DFT results

According to r²SCAN, monoclinic K₃LiO₄Si in P2₁/c has a 11 component of the elastic stiffness tensor in Voigt notation of 74.0 GPa, a 12 component of the elastic stiffness tensor in Voigt notation of 10.5 GPa, a 13 component of the elastic stiffness tensor in Voigt notation of 39.1 GPa, a 22 component of the elastic stiffness tensor in Voigt notation of 82.7 GPa, a 23 component of the elastic stiffness tensor in Voigt notation of 14.3 GPa and a 33 component of the elastic stiffness tensor in Voigt notation of 84.9 GPa.
At the r2SCAN+rVV10 level, Sr2SbH in P4/mmm shows a compression modulus of 35 GPa.
At the r2SCAN+rVV10 level, triclinic C₆H₉Br₂IN₂ in P1̄ shows a 44 component of the elastic stiffness tensor in Voigt notation of 5.2 GPa, a 55 component of the elastic stiffness tensor in Voigt notation of 5.1 GPa, a 66 component of the elastic stiffness tensor in Voigt notation of 6.1 GPa, a 14 component of the elastic stiffness tensor in Voigt notation of 0.0 GPa, a 15 component of the elastic stiffness tensor in Voigt notation of -2.7 GPa and a 16 component of the elastic stiffness tensor in Voigt notation of -3.7 GPa.
At the HSE06 level, orthorhombic barium magnesium oxide BaMg₂O₃ in Immm shows a theoretical largest eigenvalue gap in the neighborhood of the Fermi level of 4.736 eV and a theoretical energy gap between occupied and unoccupied states of 4.736 eV.
At the r²SCAN level, orthorhombic Sc₂Ni₄Ga₃ intermetallic in Cmce shows a calculated density of 6.95 g/cm³, an E_hull (compound itself excluded from the hull) of 40 meV/atom, a crystal binding energy relative to isolated atoms of 4.47 eV per atom and an electronic DOS g(EF) of 0.54 per eV per atom.
At the HSE06 level, the (001) surface of BaNb2O6 in Pmma (ending in 2 O over Nb2O2, from the bulk band edges) shows a surface ionization energy of 7.48 eV.
At the r2SCAN+rVV10 level, glassy Al₁₄.₈La₁₃.₂Si₁₃.₂O₄₀N₁₈.₈ (remark: a learned potential made the glass) shows a mass density (ρ) of 4.325 g/cm³, a Young's modulus (Y) of 109.980 GPa, a mean cation coordination number of 4.988, an average bond length d_avg of 2.105 Å and an E_form of -2.704 eV per atom.
At the r2SCAN+U level, triclinic HKMnO₁₀P₃ in P1̄ shows a Curie-Weiss temperature θCW of 40 K.
At the GFN1-xTB (tight binding) level, orthorhombic silicon carbide in Cmmm ((001)-plane biaxial strain: +1.6%) shows a mean atomic volume of 15.7 Å^3/atom. Experiment gives unstrained SiC (R3m) a volume of 10.33 Å³/atom (diffraction).
At the r2SCAN+rVV10 level, tetragonal Cs₂PdSn₂Te₉Tl₂ in P4₂/mcm shows a formation energy from the elements of -0.50 eV per atom.
According to r²SCAN, TmNi2Al3 in P6/mmm has an imaginary part of the interband dielectric function at 0.5 eV of 85, an imaginary part of the interband dielectric function at 0.75 eV of 59, an imaginary part of the interband dielectric function at 1 eV of 36, an imaginary part of the interband dielectric function at 1.25 eV of 22, an imaginary part of the interband dielectric function at 1.5 eV of 13 and an imaginary part of the interband dielectric function at 2 eV of 12.
At the r2SCAN+SOC level, holes in WO3 in P212121 shows a maximum PF/τ at 300 K of 17 ×10¹⁰ W/(m K² s), a maximum PF/τ at 600 K of 43 ×10¹⁰ W/(m K² s) and a maximum PF/τ at 900 K of 62 ×10¹⁰ W/(m K² s).
At the r2SCAN+rVV10 level, triclinic gold molybdenum telluride Au₄MoTe₄ in P1̄ shows a mean atomic volume of 23.9 Å^3/atom.
According to r2SCAN+rVV10, Ag2HgSnTe2Se2 in C2 (remark: may be too low, without LO-TO splitting) has a highest phonon frequency ω_max of 229 1/cm.
According to r2SCAN+SOC, tetragonal indium sulfide has a spin-orbit-induced spin splitting in the valence band of 0.00 meV, a coefficient α of the SOC-induced valence-band spin splitting of 0.00 eV Å, a spin splitting ΔCB of 0.00 meV and a conduction-band spin-splitting coefficient α of 0.00 eV Å.
At the r²SCAN level, triclinic Ga₂SSeTe₂Zn in P1 ((100)-plane biaxial strain: +1.6%) shows a lattice constant a of 5.701 Å, a lattice parameter b of 5.925 Å, a cell length c of 6.973 Å, a calculated density of 4.963 g/cm³, an average nearest-neighbor distance ⟨dNN⟩ of 2.436 Å and a minimum first-shell distance around S of 2.325 Å.
At the r²SCAN level, the (100) surface plane of orthorhombic dicalcium germanide in Pnma (Ca-terminated, with Ca beneath, from the bulk band edges) shows a surface ionization energy of 2.42 eV.
According to r²SCAN, the (0001) surface of RbScCr2O8 in P-3m1 (ending in half a plane of Rb over O) has a specific surface energy of 0.24 J/m2.
According to G0W0@r2SCAN (with r2SCAN's spin-orbit coupling added), tetragonal strontium calcium titanium oxide Sr₂CaTi₃O₉ in P4/mmm has a theoretical Eg^dir (G0W0+SOC) of 4.08 eV and a theoretical Eg,dir − Eg (G0W0+SOC) of 0.40 eV.
At the r2SCAN+rVV10 level, orthorhombic strontium yttrium selenide SrY₂Se₃ in Immm shows a reflectance at 450 nm of 7 %, a reflectance at 550 nm of 17 %, a reflectance at 633 nm of 49 % and a reflectance at 650 nm of 55 %.
At the r2SCAN+SOC level, n-type carriers in monoclinic strontium tantalum fluoride SrTaF₇ in P2₁/m (remark: The electrons are so heavy that they may hop rather than move in bands, which the calculation assumes) shows a maximum PF/τ at 300 K of 3.8 ×10¹⁰ W/(m K² s), a maximum PF/τ at 600 K of 2.8 ×10¹⁰ W/(m K² s) and a maximum PF/τ at 900 K of 2.1 ×10¹⁰ W/(m K² s).
According to r2SCAN+rVV10, C2/m Lu2Si2O7(010) on R-3 ZnPdF6(12-32) has a separation work of 1.54 J/m2, a shortest interfacial contact distance of 1.92 Å and an interfacial dipole of -2.18 eV.
At the HSE06+SOC level, monoclinic Ag₂Se₃Si in P2₁/c shows a σ/τ in the direction of maximum conductivity at zero doping and T = 900 K of 0.00028 ×10¹⁸ per Ω m s, an undoped σ/τ along the second-best conducting axis at 900 K of 0.00023 ×10¹⁸ per Ω m s and an undoped σ/τ along the least conducting axis at 900 K of 0.00022 ×10¹⁸ per Ω m s.
According to r²SCAN, cubic FeRhPtZn intermetallic in F4̄3m has a colour parameter L* of 79, a color coordinate a* of 0.00, a CIE b* of -4 and a chroma C* of 4.